Te2V (P6_3mc) was studied in rev-vdW-DF2, where its volume equals 25.1 Å³ per atom. In experiments on Te2V (C2/m), the volume is 24.47 Å³/atom (diffraction).